At the HSE06 level, magnesium tetraphosphide (#14) (P = 5 GPa) shows a calculated minimum direct energy gap of 1.112 eV. At the PBEsol level, CsKSSe (#156) shows a calculated minimum direct energy gap of 1.336 eV. According to r²SCAN0, AlAs3BGa (#156) (P = 10 GPa) has a calculated minimum direct energy gap of 2.262 eV. According to PBEsol+D3(BJ), AsN2PSr4Zn2 (#6) has a calculated minimum direct energy gap of 0.825 eV. At the DD-r²SCANH level, Cl6GaIn2Rb (#146) shows a calculated minimum direct energy gap of 5.056 eV. According to evGW0@PBEsol, calcium scandium oxide (#63) has a calculated minimum direct energy gap of 5.510 eV. At the LC-ωPBE level, BaO2S2SrZn2 (#156) shows a calculated minimum direct energy gap of 8.691 eV. According to r²SCAN+D3(BJ), strontium monotelluride (#194) has a calculated minimum direct energy gap of 2.507 eV. Experimentally, SrTe (Fm-3m) has a smallest direct gap of 3.6 eV (optical spectroscopy). According to r²SCANh, AgScSe2 (#12) has a calculated minimum direct energy gap of 2.131 eV. According to PBEsol, AsCdLaO (#129) has a calculated minimum direct energy gap of 1.155 eV. At the r²SCAN+D3(BJ)-ATM+SOC level, the (100) surface of In2PSb (#5) (17.5 Å thick) shows a calculated minimum direct energy gap of 0.809 eV. According to HSE06, the (010) surface of barium metaniobate (#12) (7.8 Å thick) has a calculated minimum direct energy gap of 5.237 eV. Measurements on bulk BaNb2O6 (C2221) find a band gap of 3.77 eV (powder, diffuse reflectance). According to mBJ, Cu2PbGeS2Se2 (C2) has a calculated minimum direct energy gap of 1.395 eV. At the PBEsol level, HgS6Zn5 (#1) (at the lattice parameters of Zn5HgSe6) shows a calculated minimum direct energy gap of 1.117 eV. According to HSE06+D3, arsenic(III) selenide (#12) has a calculated minimum direct energy gap of 1.141 eV. In the lab, As2Se3 (phase not stated) shows a smallest direct gap of 2.0 eV (single crystal, 300 K, optical absorption). According to LC-ωPBE, Cu2HfMgTe4 (#121) (-3% biaxial strain parallel to (001), zero out-of-plane strain) has a calculated minimum direct energy gap of 6.237 eV. At the B3LYP level, Pb5S3SnTe3 (#156) (uniaxial [0001] strain of +1.2%) shows a calculated minimum direct energy gap of 1.250 eV. According to HSEsol+SOC, tetrabasic lead sulfate (O8Pb5S) (under biaxial strain of +2% in the (001) plane) has a calculated minimum direct energy gap of 3.177 eV. At the LDA level, Pb2Ti3O8 (C2/m) shows a calculated minimum direct energy gap of 1.561 eV. At the r²SCANh level, Cs2HfPbSe4 (#10) shows a calculated minimum direct energy gap of 1.493 eV. According to HSE06+D3, AsS2 (#12) has a calculated minimum direct energy gap of 2.258 eV and a directional harmonic mean hole mass ⟨1/mh*⟩⁻¹ of 0.391 m0. According to HSE06, Al3GaIn6P10 (#6) (under biaxial strain of -4.5% in the (100) plane) has a calculated minimum direct energy gap of 1.717 eV, a directional harmonic mean hole mass ⟨1/mh*⟩⁻¹ of 0.272 m0, an E_strain of 49.70 meV/atom and a mean biaxial stress (tension positive) of -7.815 GPa. According to PBEsol0, Ag2SnS2Te (Imm2) has a calculated minimum direct energy gap of 1.548 eV. At the HSE06+D3 level, HfO5SeZr (#6) shows a calculated minimum direct energy gap of 2.046 eV. According to HSE06, the (111) surface of CaF2-type uranium dinitride (9.0 Å thick) has a calculated minimum direct energy gap of 1.838 eV. At the WC level, InPS4 (I-4) (+1% uniaxial strain along [001]) shows a calculated minimum direct energy gap of 2.371 eV. Experiment gives unstrained InPS4 (I-4) a band gap of 3.44 eV. At the r²SCAN level, BiI6Li2Na (#146) (under biaxial strain of +3% in the (0001) plane) shows a calculated minimum direct energy gap of 2.982 eV. According to HSE12s, AsBiSe2Te (#11) (P = 3 GPa) has a calculated minimum direct energy gap of 0.525 eV. According to evGW@r²SCAN, As2Ba2Hg (#36) (under biaxial strain of -0.8% in the (001) plane) has a calculated minimum direct energy gap of 0.489 eV. According to rev-vdW-DF2, CaO6Sb2Sn (#146) (shear strain of +1.5% between the [1-100] and [0001] directions) has a calculated minimum direct energy gap of 3.202 eV. According to r²SCAN, LaHf2NbO8 (I-4) has a calculated minimum direct energy gap of 3.966 eV. At the HSE06+D3(BJ) level, C16H4Cl4N4 (P-1) (+1% biaxial strain in the (010) plane) shows a calculated minimum direct energy gap of 2.275 eV.